Simulation summary

Sn4SbAs3 [Pm-3m] by GGA-PBE (remark: doubtful: the cell and its end members may not have kept one structure) => formation energy referenced to the Fm-3m phases of SnAs and SnSb 29.98 meV per atom
IrRhAg2 [#156] by GGA-PBEsol => direction-averaged resistivity scaling figure of merit (ρ_0λ) 7.958 10⁻¹⁶ Ω m², ρλ perpendicular to the c-axis 6.543 10⁻¹⁶ Ω m², ρλ along the c-axis 14.03 10⁻¹⁶ Ω m², ν (Hill average) 0.335, aggregate compressional wave velocity V_P 4.570 km/s, polycrystalline shear wave velocity 2.275 km/s
LiAlH4 [P21/c] by r²SCAN => density ρ 1.24 g cm⁻³, formation energy with respect to competing phases -8 meV per atom, crystal binding energy relative to isolated atoms 2.65 eV/atom [measured: LiAlH4 (monoclinic, P21/c): density 0.917 g/cm³]
SrZnF4 [#88] by G0W0 with spin-orbit coupling => calculated band gap 9.68 eV
ordered InTe0.5Se0.5 [#160], atomically thin sheet, 2 layers thick by PBE+D3(BJ) => cleavage energy 0.30 J/m²
Dy3BiGe3S12 [Cc] by r²SCAN (remark: 4f levels left out) => calculated direct gap E_g^dir 1.94 eV
hcp magnesium [#194], biaxial ε_∥ = +1.5%, (10-10) plane by GGA-PBEsol => cell volume per atom 22.8 Å^3/atom [measured: unstrained Mg (P63/mmc): volume 23.79 Å³/atom (diffraction)]
NaCuO2 [C2/m] by GGA-PBEsol (remark: without LO-TO splitting) => highest phonon wavenumber at q = 0 (without LO–TO splitting) 663 1/cm